According to OFR2, monoclinic CrTi<sub>2</sub>NbN<sub>4</sub> (Cm) (parallel (FM) spin order) has a net magnetic moment of 0.24 μB per atom.
According to r²SCAN+rVV10, monoclinic KCrSnSe<sub>4</sub> (Pm) has a net magnetic moment of 0.00 μB per atom.
According to PBEsol, hexagonal MnCoGe (P6<sub>3</sub>/mmc) (uniaxial strain ε = -0.75% along [11-20]) has a net magnetic moment of 0.94 μB per atom. When unstrained MnCoGe (Ni2In type, P63/mmc) is measured, the saturation moment per atom is 0.92 μB (approximate).
At the HSE06 level, tetragonal UAsTe (I4/mmm) shows a net magnetic moment of 0.74 μB per atom. Experiment gives it a saturation moment per atom of 0.43 μB (magnetization).